Calculated properties

formula & space group & functional & remark & result & observed \\
\hline
calcium copper nitride Ca₂Cu₅N₃ & Amm2 & r2SCAN & the magnetic order is undecided & maximum local moment m_max 0.25 Bohr magnetons; net magnetization 0.01 T; modulus of the electron spin polarization P(E_F) 11 % & - \\
barium manganese arsenide (BaMn₂As₂) & I4/mmm & r²SCAN+rVV10 & - & maximum local moment m_max 3.90 Bohr magnetons; net magnetization 0.00 T; min(E_non-FM) − E_FM -450.6 meV per magnetic atom & ordered moment = 3.9 μB (ThCr2Si2 type, for Mn) \\